| compound | space group | system | measured | theory | calculated band gap [eV] |
|---|---|---|---|---|---|
| NaGeTaO5 | C2/c | - | - | HSE06 | 5.2 |
| BiBa3O | Pm-3m | -1% (111) biaxial strain | - | MN12-SX | 0.0 |
| AlCuLu | P-62m | - | - | r2SCAN | 0.0 |
| CaSrCs2I2Br4 | I4/mmm | in the Cs2SrMnI2Br4 lattice | - | TASK | 6.2 |
| β-germanium telluride | - | - | GeTe (distorted rock salt, R3m): band gap 0.6 eV | PBE0 | 0.9 |
| In4BiS3 | I4/mmm | - | - | BEEF-vdW | 0.0 |
| AuSiNS | Pccn | - | - | r²SCAN+rVV10 | 1.8 |
| Li2GeTe3 | Cc | - | - | r2SCAN | 1.0 |